First-principles data

GdV2O4 (I41/amd) was studied in r2SCAN (remark: the magnetic order is undecided), where its net magnetic moment μ equals 0.00 μB/atom.
Within r2SCAN, ScVAs (Pnma) is found to have an enthalpy of formation of -0.99 eV atom⁻¹.
Pt4Ni4Ge5Si3 (Cm) was studied in HSE06, where its density of states within about 0.4 eV of the Fermi energy equals 0.242 states/eV per atom.
2H-zinc sulfide ([1-100]–[0001] shear strain: +6.75%) was studied in LDA, where its lowest Γ-point phonon frequency excluding acoustic modes (imaginary reported as negative) equals 70.91 cm^-1.
InS (I4/mmm) was studied in r2SCAN, where its in-plane (ab) hole effective mass equals 0.23 m0 and its mh* (∥ c) equals 0.59 m0.
MgAs2 (I4122) (temp. 300 K) was studied in r2SCAN, where its frequency ω at which the normalized cumulative κL of 100 nm grains reaches 50% equals 58 cm^-1 and its frequency ω at which the normalized cumulative κL of 100 nm grains reaches 90% equals 153 cm^-1.
rhombohedral lanthanum chromite was studied in r2SCAN+U, where its rate of change of the top mode's frequency with pressure equals 6.2 cm-1/GPa, its Gruneisen parameter of the highest phonon mode equals 1.60, its smallest Gruneisen parameter of phonon modes at 50 cm-1 and above equals -0.15 and its bulk modulus equals 191 GPa. Experimentally, LaCrO3 (Pnma) has a bulk modulus of 188 GPa (high-pressure neutron powder diffraction at room temperature).
Within PET-MAD-S 1.6 (machine-learned potential), Cd3Zn3Se2Te4 (Pm) is found to have a G_Hill of 18.57 GPa, an E_VRH of 48.89 GPa, a highest Γ-point phonon frequency of the simulation cell of 205.5 cm^-1, a ν_VRH of 0.316, an isotropic aggregate VP of 3.507 km/s and a polycrystalline transverse sound velocity of 1.819 km/s.
Within PBEsol, MnAu3Al2 (C2/m) (remark: not the ground state) is found to have a density of states within about 0.4 eV of the Fermi energy of 0.382 states/eV per atom, a near-EF spin polarization of -28.91 % and a maximum local spin moment of 3.800 Bohr magnetons.
Within r2SCAN, Ca2PtGeSi2 (Fmmm) is found to have an enthalpy of formation of -0.83 eV atom⁻¹.
Within r2SCAN, cubic hafnium(IV) nitride is found to have a C33 of 402 GPa, a C44 of 104 GPa and a C66 of 104 GPa.
Within r2SCAN, FeNi2PtN (P4/mmm) is found to have an unscreened Drude ħω_p of 3.89 eV, a lowest principal unscreened plasma frequency of 3.50 eV, a ħω of the lowest plasmon of 23.98 eV, a solar absorptance αs (opaque) of 43 %, a daylight transmittance of a 10 nm film of 22 % and a width of the hyperbolic region of 0.00 eV.
Within r2SCAN+rVV10, Cs4Y3USe8 (R-3m) is found to have a site-projected magnetic moment of U of 2.63 Bohr magnetons.
Ag2Au4Sn (Cmmm) was studied in r2SCAN, where its optical dielectric constant (real part, 633 nm) equals -17 and its imaginary permittivity ε″ at 633 nm equals 12.
Within r2SCAN, Cu3AsS4 (I-42m) (remark: without LO-TO splitting) is found to have a maximum zone-center phonon frequency (no LO-TO splitting) of 331 cm^-1.
Within HSE06, RbLi2CuSe2 (I4/mmm) is found to have a calculated bandgap energy of 3.27 eV.
Zn(BF4)2 (zinc tetrafluoroborate) (C2/c) was studied in r2SCAN+rVV10 and r2SCAN, where its centre of the most intense infrared absorption band equals 948 cm^-1, its intensity of the strongest IR band equals 1220 km/mol, its IR intensity summed over all modes equals 4133 km/mol and its wavenumber of the highest-lying longitudinal polar phonon equals 1334 cm^-1.
S_{i} migration in monoclinic hafnium oxide (2+ charge state) was studied in HSE06 (remark: this method missed its lab check), where its diffusion barrier in the (1 0 0) plane equals 2.50 eV.
Within r2SCAN+rVV10, C12H14N2 (P21) is found to have a C46 of -0.2 GPa.
Ba2CoUO6 (Fm-3m) was studied in r2SCAN+U, where its Néel temperature equals 22 K, its mean-field ordering temperature equals 29 K, its Curie–Weiss θ equals 24 K and its magnon bandwidth equals 9.7 meV.
Within r2SCAN+U, MnHfSb2O8 (Cmmm) (at 600 K) is found to have a median mean free path (MFP) of heat-conducting phonons of 28 nm, a median group velocity of heat-carrying phonons of 3.3 km/s and a median τph (heat carriers) of 8.6 ps.
Holes in SrCaZnSb2 (Cmc21) was studied in r2SCAN+SOC (remark: The undoped crystal's own electrons and holes change the coefficient by 10 μV/K or more up to 10¹⁹ per cm³ at 600 K and up to 10¹⁹ at 900 K, and the second set's often at heavier doping and lower temperature too. Those values, of which some even have their sign reversed, hang on the gap, and on giving electrons and holes the same relaxation time. r2SCAN usually makes a gap too narrow. HSE06 gives these bands a gap of 0.42 eV), where its S (600 K, doping 1e+18 cm⁻³) equals 91 μV/K, its S (600 K, doping 1e+19 cm⁻³) equals 255 μV/K and its S (600 K, doping 1e+20 cm⁻³) equals 122 μV/K.
Within r2SCAN, a random solid solution of TiPt1.5Ir1.5 (Pm-3m) is found to have a mixing enthalpy ΔH_mix of -16.3 meV per atom, an Ω (regular solution model) of -0.087 eV per shared site, a ρ_calc of 17.87 g/cc and an excess volume relative to Vegard's law of -0.4 %.
Gd4Zr3O12 (P1) was studied in r2SCAN, where its enthalpy of formation equals -3.76 eV atom⁻¹.